Calculated properties

According to PBEsol, cubic NbSTe in F-43m, cubic has a volume of 24 Å³/atom. According to r²SCAN, tetragonal Hf3Ru2Pt in P4/mmm, tetragonal has a shear modulus of 67.5 GPa, a Young's modulus of 182 GPa, a Poisson ratio of 0.35, a density of 14.9 g/cm³, a hydrostatic bulk modulus of 201 GPa and a universal anisotropy index of 0.37. At the r²SCAN+U level, triclinic ZnCrSF5 in P1, triclinic shows an energy above hull of 175 meV/atom and a density of 3.15 g/cm³. At the HSEsol level, a Sb atom occupying a S lattice site (Sb_S) in tetragonal ordered Mg0.25Zn0.75S in I-42m, tetragonal (1 of 16 replaced) (remark: doubtful) shows a calculated widest gap near the Fermi level of 1.368 eV, a net spin moment of the cell of 1 μB and a largest spin moment on one atom of 0.454 μB. Measurements on Mg0.25Zn0.75S (alloy, P63mc) find a band gap of 3.95 eV (film, 300 K, optical transmission). At the SevenNet-l3i5 (machine-learned potential) level, a neutral Mn interstitial in Mg14MnBi in P-6m2 (32-atom cell, from the pure elements) shows a defect formation energy of 1.7 eV. According to r²SCAN, rhombohedral Co2Sn3 in R-3c, rhombohedral has a magnetisation of 0.20 T and a spin polarisation at Fermi level of 10 %. According to the study of adsorption in HSE06 (starting from r²SCAN+rVV10's structures), the (001) surface of Ba3AlAs3 in Cmce has an adsorption energy of CO by HSE06 of -0.25 eV. According to r²SCAN, the (010) surface of La2Au5Al8Si2 in Cmmm (ending in La over Si and, on the other side, ending in Au over 2 Al, Au, 2 Al, Au and 2 Al) has a mean surface energy of 1.40 J/m² and a mean tensile surface stress averaged over directions of 0.7 N/m. At the PBEsol level, orthorhombic Li2SnO3 in Cmmm, orthorhombic shows a mean electronic relative permittivity of 3.720 and a long-wavelength refractive index (mean over directions) of 1.929. At the r²SCAN level, hexagonal Hf4GeC2S in P-6m2, hexagonal shows a nearest neighbours (Hf–C) of 2.28 Å, a nearest neighbours (Hf–S) of 2.64 Å and a nearest neighbours (Hf–Ge) of 2.86 Å. According to r²SCAN, monoclinic Tl2Cd3F8 in C2/m, monoclinic has a nearest neighbours (Cd–F) of 2.21 Å and a nearest neighbours (Tl–F) of 2.63 Å. According to r²SCAN, rhombohedral PaVCo2H6 in R-3m, rhombohedral has a volume of 8 Å³/atom. According to MACE-MPA-0 (machine-learned potential), cubic Ca3AlO in Pm-3m, cubic (+1% uniaxial deformation along [110], cell otherwise fixed) has a lowest optical phonon at the zone centre (negative if imaginary) of 124.4 cm⁻¹. According to r²SCAN, orthorhombic PbCdUO6(100) in Cmmm, orthorhombic has a surface ionization energy of 6.9 eV. At the r²SCAN level, trigonal Mg3Au in P-3c1, trigonal (remark: has imaginary modes; without LO-TO splitting) shows a top optical phonon of 317 cm-1. At the r²SCAN + spin-orbit coupling level, n-type carriers in rhombohedral Ca2BiSbO6 in R3, rhombohedral shows a Seebeck coefficient at 900 K (doping 1e+18 per cm³) of -726 μV/K, a Seebeck coefficient at 900 K (doping 1e+19 per cm³) of -528 μV/K, a Seebeck coefficient at 900 K (doping 1e+20 per cm³) of -331 μV/K and a Seebeck coefficient at 900 K (doping 1e+21 per cm³) of -147 μV/K. According to r²SCAN, orthorhombic Y2Rh2ZnAl in Ibam, orthorhombic has a quadrupole coupling size (Zn) of 5.79 MHz, a highest NQR line (Zn) of 1.53 MHz, a field gradient Vzz (Al) of -1.27 ×10²¹ V/m², a field gradient's asymmetry (Al) of 0.77, a quadrupole coupling size (Al) of 4.52 MHz and a highest NQR line (Al) of 1.24 MHz. According to r²SCAN+rVV10, orthorhombic KTl2VS4 in Pmn2_1, orthorhombic has a field gradient Vzz (V) of 2.05 ×10²¹ V/m², a field gradient's asymmetry (V) of 0.35, a quadrupole coupling size (V) of 2.57 MHz and a highest NQR line (V) of 0.544 MHz. According to r²SCAN+rVV10, orthorhombic Sc2Se3 in Fddd, orthorhombic has a mean surface energy of the equilibrium shape of 0.63 J/m², a share of the equilibrium shape on its main form of face of 47 %, a flatness of the equilibrium shape of 1.14, an elongation of the equilibrium shape of 1.05, a sphericity of the equilibrium shape of 0.85 and a formation energy of a 5 nm particle of -1.844 eV per atom. According to HSE06, monoclinic NaMnF4 in P2_1/c, monoclinic has a calculated least direct gap of 4.20 eV, a density of 3.24 g/cm³ and an energy above competing phases of -25 meV/atom. At the r²SCAN+rVV10 and r²SCAN level, dehydroxylated pyrophyllite (Al2Si4O11) in P-1, triclinic shows an electron Frohlich coupling of 1.99, an electron polaron binding of 181 meV, an electron polaron mass of 0.75 m_e, a hole Frohlich coupling of 7.50 and a mean longitudinal polar phonon of 88 meV. At the r²SCAN level, rhombohedral MgTi3Rh4 in R-3m, rhombohedral (remark: elastically unstable) shows an elastic constant (C11) of 240 GPa, an elastic constant (C12) of 161 GPa, an elastic constant (C13) of 127 GPa, an elastic constant (C33) of 271 GPa, an elastic constant (C44) of 4.4 GPa and an elastic constant (C14) of -38.9 GPa. At the r²SCAN+rVV10 with HSE06 band edges level, a La atom occupying a Ba lattice site (La_Ba) in monoclinic BaAgScSe3 in P2_1/m, monoclinic (in the growth limit that most favours this defect) shows a formation energy with Fermi level at valence band top (charge +1) of 0.24 eV and a formation energy with Fermi level at valence band top (charge 0) of 1.62 eV. At the r²SCAN+rVV10 level, rhombohedral K3Sc3US8 in R-3m, rhombohedral shows a hole mass (in the ab plane) of 12 m_e.